{"formula": "Rb2I2Br5", "sg": "P1, no. 1", "xc": "r²SCAN+rVV10", "theoretical smallest valence-to-conduction band separation at the same k-point [eV]": 1.77, "theoretical band gap including spin-orbit coupling [eV]": 1.52}
{"formula": "Ba2Cu(AsO4)2", "sg": "P-1, no. 2", "xc": "r²SCAN+U", "theoretical smallest valence-to-conduction band separation at the same k-point [eV]": 2.51}
{"formula": "AuP10", "sg": "P-1, no. 2", "xc": "r²SCAN+rVV10", "theoretical smallest valence-to-conduction band separation at the same k-point [eV]": 1.12, "theoretical band gap including spin-orbit coupling [eV]": 1.06}
{"formula": "NaCuHfS3", "sg": "Cmcm, no. 63", "xc": "HSE06", "theoretical smallest valence-to-conduction band separation at the same k-point [eV]": 1.61, "theoretical band gap including spin-orbit coupling [eV]": 1.58, "theoretical lowest direct bandgap including spin-orbit interaction [eV]": 1.61, "lab value": "NaCuHfS3 (Pnma): band gap 1.5 eV (powder, diffuse reflectance)"}
{"formula": "YBi2FeO6", "sg": "R3, no. 146", "xc": "HSE06", "theoretical smallest valence-to-conduction band separation at the same k-point [eV]": 3.69, "theoretical band gap including spin-orbit coupling [eV]": 3.52}
{"formula": "C2H6Br2S", "sg": "P2_1/c, no. 14", "xc": "HSE06", "theoretical smallest valence-to-conduction band separation at the same k-point [eV]": 3.53, "theoretical band gap including spin-orbit coupling [eV]": 3.46}
{"formula": "AlF3", "sg": "P4/mbm, no. 127", "xc": "GW (G0W0@r²SCAN)", "theoretical smallest valence-to-conduction band separation at the same k-point [eV]": 13.76, "quasiparticle weight at the valence band maximum": 0.85, "quasiparticle renormalization factor Z at the CBM": 0.91, "lab value": "AlF3 (R-3c): band gap 11.0 eV (approximate value)"}
{"formula": "CaP2N4", "sg": "Cc", "xc": "GW (G0W0@r²SCAN)", "theoretical smallest valence-to-conduction band separation at the same k-point [eV]": 6.10, "quasiparticle weight at the valence band maximum": 0.80, "quasiparticle renormalization factor Z at the CBM": 0.84}